First-principles data

BiFeO3 (R-3) by hybrid DFT (HSE06) → calculated widest DOS gap near the Fermi level E_F 3.033 eV, calculated gap between the highest occupied and lowest unoccupied levels 3.033 eV, maximum site-projected spin moment 4.206 μB [experiment: BiFeO3 (rhombohedrally distorted perovskite, R3c): ordered moment 4.11 μB (single crystal, for Fe)]
stannite-type Cu2ZnSiTe4, Ge-on-Zn substitution, 1 out of 4 by SOGGA11-X → calculated widest DOS gap near the Fermi level E_F 1.466 eV, calculated gap between the highest occupied and lowest unoccupied levels 1.466 eV [experiment: undoped Cu2ZnSiTe4 (stannite, I-42m): band gap 1.47 eV (300 K, direct)]
rhombohedral Sc3In3TiSe8 (R-3m, No. 166), Cd-on-In substitution, 1 out of 6 by hybrid DFT (HSE06) (remark: doubtful: the moment doesn't fit the electron count, so bands are partly filled on this k-mesh) → calculated widest DOS gap near the Fermi level E_F 0.520 eV, calculated gap between the highest occupied and lowest unoccupied levels 0.000 eV, total magnetic moment per cell 1.25 μB, maximum site-projected spin moment 0.719 μB
orthorhombic Mg2SiO4 (Fddd, No. 70) by AM05 → calculated widest DOS gap near the Fermi level E_F 4.251 eV, calculated gap between the highest occupied and lowest unoccupied levels 4.251 eV [experiment: Mg2SiO4 (forsterite, Pnma): band gap 8.8 eV]